According to DFT-r2SCAN, Nb3Sn2 (space group No. 127) has a DOS within ~0.2 eV of E_F of 0.684 states/eV per atom.
At the rev-vdW-DF2 level, HfTi2SSe5 (space group P3m1) shows a DOS within ~0.2 eV of E_F of 0.266 states/eV per atom.
At the rSCAN level, MgFeIrSn (space group F-43m) shows a DOS within ~0.2 eV of E_F of 1.306 states/eV per atom, an average Fermi velocity of 2.552 10⁵ m/s, a spin polarization near the Fermi level of -67.12 % and a largest atomic spin magnetic moment of 2.536 μ_B.
At the DFT (LDA) level, TaSi2C3 (space group P3m1) shows a DOS within ~0.2 eV of E_F of 0.422 states/eV per atom.
At the DFT-PBEsol level, HfSn3Zr4P2 (space group No. 69) shows a DOS within ~0.2 eV of E_F of 0.843 states/eV per atom.
According to DFT-PBEsol, Pt5Ni3 (space group No. 166) (remark: doubtful) has a DOS within ~0.2 eV of E_F of 1.476 states/eV per atom.
At the DFT-HSE06 level, Pd7Al3 (space group No. 12) (-1.6% biaxial strain in the (010) plane) shows a DOS within ~0.2 eV of E_F of 0.229 states/eV per atom, a strain energy per atom of 5.137 meV atom⁻¹ and a mean in-plane normal stress in the tension-positive convention of -3.561 GPa.
According to vdW-DF3-opt1, Y2FeZnC (space group P4/mmm) (+3.6% uniaxial strain along [110]) has a DOS within ~0.2 eV of E_F of 0.435 states/eV per atom, a strain energy per atom of 7.124 meV atom⁻¹ and a σ (uniaxial, tension positive) of 3.870 GPa.
At the optB88-vdW level, HfZr2C2 (space group No. 166) shows a DOS within ~0.2 eV of E_F of 0.423 states/eV per atom.
According to HSE12, LaScIr (space group No. 129) has a DOS within ~0.2 eV of E_F of 0.792 states/eV per atom.
At the r²SCAN+rVV10 level, Ta3B2 (space group No. 127) shows a DOS within ~0.2 eV of E_F of 0.238 states/eV per atom.
At the WC level, Co2In3 (space group No. 164) shows a DOS within ~0.2 eV of E_F of 0.917 states/eV per atom, a spin polarization near the Fermi level of -29.32 % and a largest atomic spin magnetic moment of 0.399 μ_B.
According to DFT-PBEsol, Nb8Cu (space group No. 139) has a DOS within ~0.2 eV of E_F of 1.015 states/eV per atom, an arithmetic mean of the Voigt and Reuss shear moduli of 36.00 GPa, a VRH Young's modulus of 101.3 GPa, an elastic stiffness c11 of 220.4 GPa, an elastic stiffness c12 of 187.8 GPa and an elastic stiffness c13 of 141.5 GPa.
At the DFT-PBEsol level, Ti2Pt2Ni2InAl (space group P-4m2) (+1% uniaxial strain along [001]) shows a DOS within ~0.2 eV of E_F of 0.816 states/eV per atom, a strain energy per atom of 0.252 meV atom⁻¹ and a σ (uniaxial, tension positive) of 0.487 GPa.
At the DFT-HSE06 level, FeB (space group No. 63) (+2.25% shear strain between [100] and [001]) (remark: doubtful: the cell isn't fully relaxed) shows a DOS within ~0.2 eV of E_F of 0.317 states/eV per atom, a spin polarization near the Fermi level of -4.60 %, a largest atomic spin magnetic moment of 2.904 μ_B, a strain energy per atom of 1.998 meV atom⁻¹ and a shear component of the stress tensor of 3.739 GPa. As measured, unstrained FeB (Pnma) has an ordered moment of 1.1 μB (for Fe, 4 K, magnetisation).
At the HISS level, K3RbIn2Sb2 (space group No. 6) (on the lattice of K3RbAg2Sb2) shows a DOS within ~0.2 eV of E_F of 0.414 states/eV per atom.
According to HSE12, the (311) surface plane of damiaoite (PtIn2) (3.8 Å film) has a DOS within ~0.2 eV of E_F of 0.661 states/eV per atom.
At the DFT-HSE06 level, LuCoC2 (space group Amm2) (+1.5% shear strain between [001] and [010]) shows a DOS within ~0.2 eV of E_F of 0.172 states/eV per atom, a strain energy per atom of 1.232 meV atom⁻¹ and a shear component of the stress tensor of 2.324 GPa.
At the DFT-r2SCAN level, AsTe (space group No. 225) (-1% uniaxial strain along [001]) shows a DOS within ~0.2 eV of E_F of 0.476 states/eV per atom, an average Fermi velocity of 15.89 10⁵ m/s, a strain energy per atom of 1.054 meV atom⁻¹ and a σ (uniaxial, tension positive) of -1.405 GPa.
At the HSEsol level, Sr6ZnGa (space group No. 65) shows a DOS within ~0.2 eV of E_F of 0.527 states/eV per atom.
According to rVV10, HfTe2 (space group No. 186) has a DOS within ~0.2 eV of E_F of 0.278 states/eV per atom.
According to DFT (LDA), NiAs-type NiSb has a DOS within ~0.2 eV of E_F of 0.539 states/eV per atom and an average Fermi velocity of 6.474 10⁵ m/s.
According to DFT-r2SCAN, NiAgAl2 (space group No. 225) has a DOS within ~0.2 eV of E_F of 0.226 states/eV per atom, an average Fermi velocity of 10.93 10⁵ m/s, a polarization-averaged intraband plasma energy of 7.194 eV and a mean ρ_0 × λ over crystal directions of 10.41 10⁻¹⁶ Ω m².
According to TPSS, Ag7Ge (space group No. 225) (+1% biaxial strain in the (001) plane, other dimensions held) has a DOS within ~0.2 eV of E_F of 0.282 states/eV per atom.
At the MGGAC level, NbMo8(110) surface (space group No. 139) (20.0 Å film) shows a DOS within ~0.2 eV of E_F of 0.644 states/eV per atom.
According to PBEsol+SOC, TiMn2Al (space group No. 123) has a DOS within ~0.2 eV of E_F of 0.601 states/eV per atom, a largest atomic spin magnetic moment of 1.730 μ_B and a maximum on-site orbital magnetic moment (absolute value) of 0.030 μ_B.
According to DFT-HSE06, Hf2CN (space group Pmma) (on the lattice of Nb2CN) has a DOS within ~0.2 eV of E_F of 0.259 states/eV per atom.
At the WC level, Ta4W3Al (space group No. 47) shows a DOS within ~0.2 eV of E_F of 0.537 states/eV per atom.
At the DFT-r2SCAN level, PtNi2Si4 (space group No. 166) (at 9 GPa) shows a DOS within ~0.2 eV of E_F of 0.244 states/eV per atom.
At the DFT-r2SCAN level, GaAl2BSb4 (space group No. 160) shows a DOS within ~0.2 eV of E_F of 0.031 states/eV per atom.
According to optB88-vdW, Ta2Mo2CN (space group Imm2) has a DOS within ~0.2 eV of E_F of 0.460 states/eV per atom.
At the HSE12s level, Ti2CuPb (space group No. 123) shows a DOS within ~0.2 eV of E_F of 0.609 states/eV per atom, an average Fermi velocity of 3.784 10⁵ m/s, an arithmetic mean of the Voigt and Reuss shear moduli of 55.85 GPa, a VRH Young's modulus of 143.7 GPa, an elastic stiffness c11 of 154.1 GPa and an elastic stiffness c12 of 76.78 GPa.